First-principles data

* SrCrReO6 (P312): r2SCAN+U shifted to the HSE06 gap computed optical absorption onset relative to E_g 0.24 eV, direct absorption onset at α = 10 μm⁻¹ 3.00 eV, direct absorption coefficient at 589 nm 0.00 per μm, ideal PCE at 0.5 μm absorber thickness (direct transitions only) 8.0 %
* RbBiCl₁₄ (P1, triclinic): r2SCAN+rVV10 energy above the convex hull 47 meV per atom, E_coh 2.06 eV per atom, mass per unit volume 2.85 g/cc, DFT+SOC formation energy -0.675 eV per atom
* Er₂Cr₂C₃ (C2/m, monoclinic): DFT-r2SCAN N_5d(E_F) of Er in states/(eV·Er atom) 0.26, N_3d(E_F) of Cr in states/(eV·Cr atom) 0.86, N_2p(E_F) of C in states/(eV·C atom) 0.080
* B-Ta₂O₅, temperature: 600 K: DFT-r2SCAN lattice thermal conductivity along the a axis 3.6 W/m·K, lattice thermal conductivity along [010] 4.8 W/m·K, c-axis lattice thermal conductivity 5.7 W/m·K
* NaCu(SO₄)F (C2/c, monoclinic): DFT-r2SCAN E(first peak) − E(first inflection) 1.9 eV
* CaPdBi₃ (Amm2, orthorhombic): r2SCAN+rVV10 N_3d(E_F) of Ca in states/(eV·Ca atom) 0.20, N_4d(E_F) of Pd in states/(eV·Pd atom) 0.24, N_6s(E_F) of Bi in states/(eV·Bi atom) 0.030, N_6p(E_F) of Bi in states/(eV·Bi atom) 0.47
* TiWCr₂ (Fm3̄m, cubic): DFT (LDA) DOS near E_F (about ±0.2 eV) 0.952 states/eV per atom, mean Fermi speed 4.581 10⁵ m/s, G_Hill 77.84 GPa, polycrystalline Young's modulus (Hill) 211.8 GPa, c11 421.8 GPa, c12 168.9 GPa
* Y₃TeSe₂ (P3̄m1, trigonal): r2SCAN+rVV10 bulk resistivity times mean free path along the axis where the product is largest 17.3 ×10⁻¹⁶ Ω m²
* Sn₄GeTe₄Se (R3m, rhombohedral), free carriers (electrons): HSE06 + SOC Seebeck coefficient S at room temperature and doping concentration 1e+18 cm⁻³ -314 μV/K, Seebeck coefficient S at room temperature and doping concentration 1e+19 cm⁻³ -179 μV/K, Seebeck coefficient S at room temperature and doping concentration 1e+20 cm⁻³ -95 μV/K
* Ti6PdPt (Pm-3): DFT-HSE06 atomic volume 15.8 Å3/atom
* CsBaFe2Br8 (P1): r2SCAN+U+rVV10 atomic volume 36.0 Å3/atom
* CoBr₂ (P3̄m1, trigonal), (101̄1)-oriented surface, terminated by Br over Co: r2SCAN+U+rVV10 E_surf 0.35 J/m2
* NaLuS₂ (R3̄m, rhombohedral): DFT-r2SCAN electron effective mass 0.53 m_0
* SiC (Pnma): GW (G0W0 from r2SCAN) computed E_g 3.66 eV; vs experimental value: SiC (8-layer polytype, P63mc): band gap 2.8 eV (optical)
* Y₃Au₇Al₄ (C2/m, monoclinic): DFT-r2SCAN small-sphere absorption in water over the 400–700 nm range 21 μm²/μm³, small-sphere absorption in water over the 700–1350 nm range 4.8 μm²/μm³
* TiMoGe (Pmmn, orthorhombic): DFT-r2SCAN unscreened free-carrier plasma energy ħω_p 3.07 eV, lowest of the three principal unscreened plasma energies 2.10 eV, lowest plasmon frequency 19.91 eV, solar absorptance of an opaque sample 42 %, luminous transmittance of a 10 nm thick film 18 %, spectral extent of optical hyperbolicity 0.00 eV